By experiment, one obtains for FeCO3 (siderite, R-3c, hexagonal axes, 30 atoms per cell) a unit cell volume of 290 Å³.
By experiment, one obtains for C3H12BN (R3m, hexagonal axes, 51 atoms per cell, 150 K, diffraction) a unit cell volume of 421 Å³.
Measurements on Al2CdS4 (CdGa2S4 type, I-4, Z = 2) yield a unit cell volume of 312 Å³.
By experiment, one obtains for Mg2SiO4 (Pnma, Z = 4, diffraction) a unit cell volume of 290 Å³.
Measurements on CeIrSi (cubic LaIrSi type, P213, 12 atoms per cell, X-ray powder diffraction) yield a unit cell volume of 250 Å³.
By experiment, one obtains for RbH (Fm-3m, Z = 4, 298 K, diffraction) a unit cell volume of 219 Å³.
Measurements on ZnH5C5SNO3 (P21/c, Z = 4, 273 K, diffraction) yield a unit cell volume of 738 Å³.
By experiment, one obtains for Pr3Al4Si6 (P-3m1, 13 atoms per cell, X-ray powder diffraction) a unit cell volume of 272 Å³.
By experiment, one obtains for Cr2Ca3(SiO4)3 (uvarovite (garnet, S1_4), Ia-3d, 160 atoms per cell) a unit cell volume of 1710 Å³.
Measurements on KSb4F13 (I4/m, 36 atoms per cell, diffraction) yield a unit cell volume of 591 Å³.
By experiment, one obtains for Si (Ia-3, 16 atoms per cell, powder) a unit cell volume of 292 Å³.
By experiment, one obtains for Nb3CrSe6 (P6322, 20 atoms per cell, powder X-ray diffraction) a unit cell volume of 389 Å³.